Au(NO₂)(NO₃)₄ (P2₁/c, monoclinic) by r2SCAN+rVV10 shifted to the HSE06 gap -> threshold energy for direct absorption of 1 per micrometer 3.79 eV, calculated onset energy in excess of the band gap Eg 0.02 eV, threshold energy for direct absorption of 10 per micrometer 3.83 eV, optical absorption coefficient for vertical transitions at a wavelength of 589 nm 0.00 per μm, theoretical maximum power conversion efficiency of a 0.5 μm thick solar cell from direct absorption 0.3 %
Li4CaMg2Si2N6 (P-1) by an estimate of Ce³⁺'s light (PBEsol ΔSCF and a learned potential's force constants, scaled to measurement) -> estimated Ce³⁺ 5d–4f photoluminescence (PL) energy 1.72 eV
Sr₂La₄P₃O₂ (I4/mmm, tetragonal) by r2SCAN+rVV10 -> lightness (L*) 56, a* 3, color parameter b* -10, chroma (C*ab) 10
SmRhGe (Pnma) by r2SCAN (remark: metallic, and in good metals electrons carry most of the heat) -> electronic part of the thermal conductivity at room temperature derived from the electrical resistivity via the W–F law 9.9 W m-1 K-1, B/G 2.43, longitudinal sound velocity 4.44 km/s, transverse sound velocity 2.29 km/s, Debye velocity 2.56 km/s, Debye temp. 284 K, minimum lattice thermal conductivity κ_min 0.69 W m-1 K-1